[PBEsol+DMFT] tetragonal Ti₂Au₄Ni₂B in I4/mmm: calculated electronic band gap = 0.0 eV
[DFT-r2SCAN] HfZrCo2 in Cmcm: calculated electronic band gap = 0.0 eV
[DFT-HSE06] tetragonal LiAgPdCl₆ in P4₂nm: calculated electronic band gap = 1.1 eV
[DFT-r2SCAN] MnFe2PtNi2 in P2/m: calculated electronic band gap = 0.0 eV
[DFT-HSE06] orthorhombic Ba₃In₂As₄ in Pnnm: calculated electronic band gap = 0.7 eV
[DFT-r2SCAN] Zr2IrSi2 in Immm: calculated electronic band gap = 0.0 eV
[DFT-HSE06] trigonal RbBiCoF₆ in P3: calculated electronic band gap = 4.8 eV
[DFT-PBEsol] tetragonal MgCd₅Zn₄Sn₂ in I4/mmm: calculated electronic band gap = 0.0 eV
[HSEsol] tetragonal Ba₄Ga₄SnSe₁₂ in P4̄2₁c: calculated electronic band gap = 2.4 eV [experiment: band gap = 2.16 eV (tetragonal)]
[DFT-r2SCAN] alpha-SnS in Pnma, +1% uniaxial strain along [001]: calculated electronic band gap = 1.2 eV [experiment: unstrained SnS (orthorhombic layered, Pnma): band gap = 1.15 eV (80 K, optical absorption)]
[r2SCAN+rVV10] Ba4PdP in C2/m: calculated electronic band gap = 0.0 eV
[DFT-HSE06] monoclinic Li₂ZnNi₂TiO₆ in C2/m: calculated electronic band gap = 4.2 eV
[HISS] tetragonal FrNa₂TaO₄ in I4̄2m: calculated electronic band gap = 5.6 eV
[DFT-r2SCAN] monoclinic Ti₂Mo₃Al₅ in C2/m: calculated electronic band gap = 0.0 eV
[r2SCAN0] wurtzite CdSe in P63mc: calculated electronic band gap = 2.5 eV [experiment: band gap = 1.74 eV (hexagonal)]
[DFT-r2SCAN] trigonal ordered Sn₀.₅Si₀.₁₂₅Ge₀.₃₇₅ in P3m1: calculated electronic band gap = 0.0 eV
[PBEsol+DMFT] tetragonal CaRuO₄ in I4₁/amd, -3% biaxial strain parallel to (001): calculated electronic band gap = 0.3 eV
[HSEsol+SOC] cubic MoAu₂ in Fd3̄m: calculated electronic band gap = 0.0 eV
[DFT-HSE06] tetragonal La₂CuTi₃O₁₀ in I4̄m2: calculated electronic band gap = 3.5 eV
[DFT-HSE06] InGa3PAs3 in P3m1: calculated electronic band gap = 0.8 eV
[DFT-HSE06] VOCl in Pmmn: calculated electronic band gap = 3.0 eV [experiment: band gap = 2.1 eV]
[DFT-HSE06] tetragonal La₄BiS₇ in P4̄m2, at 3 gigapascals: calculated electronic band gap = 0.0 eV
[DFT-r2SCAN] rhombohedral Sc₂Ir₃Ge in R3̄m: calculated electronic band gap = 0.0 eV
[rSCAN] tetragonal Rh₃Pt in I4/mmm: calculated electronic band gap = 0.0 eV
[GLLB-SC] monoclinic Cd₂HgBeTe₄ in Cm: calculated electronic band gap = 1.2 eV
[DFT-r2SCAN] monoclinic Ag₂SnTe₂S in Cc: calculated electronic band gap = 0.0 eV
[r2SCAN+D3(BJ)] orthorhombic BaAgO₂ in Cmcm: calculated electronic band gap = 0.0 eV
[DFT (LDA)] rhombohedral CsKTe in R3̄m: calculated electronic band gap = 1.9 eV
[DFT-r2SCAN] orthorhombic Y₂PdPt in Pmc2₁: calculated electronic band gap = 0.0 eV
[DFT-HSE06] tetragonal Cu₂₄NiSn₄W₃S₃₂ in I4̄2m: calculated electronic band gap = 0.0 eV
[DFT-HSE06] orthorhombic Ba₃UN₄ in Fmm2: calculated electronic band gap = 1.8 eV
[DFT (LDA)] rhombohedral SrMgIrGa in R3m: calculated electronic band gap = 0.0 eV